HfNbVTiO8 (space group Pmmm, orthorhombic) | PBEsol (remark: doubtful) | largest single-site spin moment (m_max): 1.448 Bohr magnetons
TcOs2 (space group P63/mmc) | r2SCAN | theoretical density: 18.84 g/cm^3 | signed distance to the hull of all other phases (positive above): 22 meV atom⁻¹ | atomisation energy per atom: 7.56 eV per atom | electronic density of states at the Fermi level N(EF): 0.66 per eV per atom
MoTiGe2Si2 (space group F222, orthorhombic) | PBE | DOS near EF (about ±0.2 eV): 0.481 states/eV per atom
BaFe2O2S2 (space group Pmna, orthorhombic) | r2SCAN | ΔEf: -1.71 eV per atom
Cu3In2AlO6 (space group C2/m, monoclinic), neutral missing oxygen atom (next to 1 Al and 1 Cu), 36-site supercell | vdW-DF-C09 | calculated width of the largest electronic gap close to EF: 1.378 eV | calculated energy of the lowest unoccupied state relative to the highest occupied state: 1.378 eV
ScAg2Al (space group Fm-3m), (111) surface | r²SCAN+rVV10 | surface energy: 1.59 J m-2
hexagonal LaBr3 (space group P6_3/m, hexagonal) | PBEsol | G_Hill: 16.40 GPa | polycrystalline Young's modulus (Hill): 41.94 GPa | stiffness matrix element C11: 44.38 GPa | stiffness matrix element C12: 16.43 GPa | stiffness matrix element C13: 28.79 GPa
CrTeCl (space group P3m1, trigonal) | r²SCAN+rVV10 | mh* along the heaviest direction: 11.38 m_0 | separation ΔE between the top valence band and the next lower band at the hole band edge: 0.00 eV | minimum energy separation to the next conduction band for states near the CBM: 0.66 eV | minimum splitting between the top two valence bands near the VBM: 0.00 eV
AlBN2 (space group P-4m2, tetragonal), under biaxial strain of +1% in the (110) plane | PET-OMAD-S (machine-learned potential) | volume: 8.1 Å3/atom
GaAl2BN4 (space group I-42m, tetragonal), under biaxial strain of +0.8% in the (100) plane | PBEsol | conduction-band effective mass: 0.39 m_0
GdTi3Te6 (space group R-3) | r2SCAN | total magnetic moment per atom: 0.60 μB/atom
tetragonal SiS2 (space group I-42d, tetragonal) | HSE06 | calculated bandgap: 3.94 eV
Hf2Ge (space group I4/mcm) | r2SCAN | theoretical density: 12.39 g/cm^3 | signed distance to the hull of all other phases (positive above): -56 meV atom⁻¹ | atomisation energy per atom: 6.25 eV per atom | electronic density of states at the Fermi level N(EF): 0.37 per eV per atom
B-type CoSi2 contact to 2.4 × 10²⁰ cm⁻³ doped Si with 1/3 monolayer of Al in atomic plane 1 | PBEsol interface lineup with HSE06 bulk band edges including spin-orbit coupling | electron SBH: 0.764 eV
irarsite (IrAsS) (space group P2_13, cubic) | r²SCAN, of the electrons alone | optical index n: 3.726 | n_max − n_min: 0.000
CaMgC6P (space group P3m1, trigonal), wavelength: 633, thickness: 10 | r²SCAN, from the optical spectrum | plasma frequency of the Drude term: 4.25 eV
3R-LaCuO2, pressure: 8 GPa | PBEsol | lowest Γ-point phonon frequency excluding acoustic modes (imaginary reported as negative): 113.7 cm^-1
MgSeO (space group R3, rhombohedral), nitrogen on the oxygen site (site 2 of 2), 1/8 substitution | MACE-MPA-0 (machine-learned potential) | ΔE_sub: 3.28 eV
YAlCO (space group P6_3mc, hexagonal) | r2SCAN | volume: 13.4 Å3/atom
SrNi2Ge (space group P6_3/mmc, hexagonal) | r²SCAN+rVV10 | largest principal plasma frequency: 6.38 eV | range of the plasma energy ħω_p over all directions (highest minus lowest): 4.80 eV
LiGaGe (space group F-43m, cubic) | SCAN (remark: doubtful: so small a gap may close between the k-points) | calculated bandgap: 0.05 eV
B2AsSb (space group R3m, rhombohedral), uniaxial strain ε = -0.75% along [0001] | mBJ | orientationally averaged effective hole mass (harmonic average): 0.244 m_0
Li2HgCd (space group Fm-3m, cubic) | r²SCAN with the coupling to phonons | γ (r2SCAN): 4.42 mJ/(mol K²)
antifluorite Li2S, strained +3% in shear between [110] and [001] | PBEsol | nearest-neighbor distance averaged over all atoms: 2.424 Å | smallest first-neighbour distance of lithium: 2.424 Å | first-shell Li bond distance (max.): 2.476 Å
Sr2CoN2 (space group I4/mmm, tetragonal) | r2SCAN | theoretical density: 4.69 g/cm^3 | atomisation energy per atom: 4.26 eV per atom
Si2N2O (space group Cmc21), at 3 GPa | PBEsol | volume: 11.7 Å3/atom; vs experiment: Si2N2O (Cmc21) at ambient pressure: volume 11.81 Å³/atom (diffraction)
NaLi2Sb (space group Fm-3m, cubic) | SevenNet-l3i5 (machine-learned potential) | G_Hill: 9.97 GPa | polycrystalline Young's modulus (Hill): 26.80 GPa | stiffness matrix element C11: 41.21 GPa | stiffness matrix element C12: 22.44 GPa | stiffness matrix element C44: 10.37 GPa | VRH Poisson's ratio: 0.344
CeNi5Ge3 (space group Cmcm, orthorhombic) | r2SCAN | volume: 14.7 Å3/atom
niningerite (MgS), strained +3% in shear between [110] and [001] | PBEsol | bulk modulus: 78 GPa; vs experiment: unstrained MgS (Fm-3m): bulk modulus 78.9 GPa
LaTh2 (space group I4/mmm, tetragonal) | linear response in PBEsol | electron-phonon coupling constant: 1.15
Al3PAs2 (space group I-4m2, tetragonal) | PBEsol (remark: doubtful) | conduction-band effective mass: 0.32 m_0
AlGa2N3 (space group Imm2, orthorhombic), under biaxial strain of +0.5% in the (001) plane | PBEsol | lowest Γ-point phonon frequency excluding acoustic modes (imaginary reported as negative): 174.8 cm^-1 | mean electronic dielectric constant ε∞: 5.458 | polarization-averaged long-wavelength refractive index: 2.336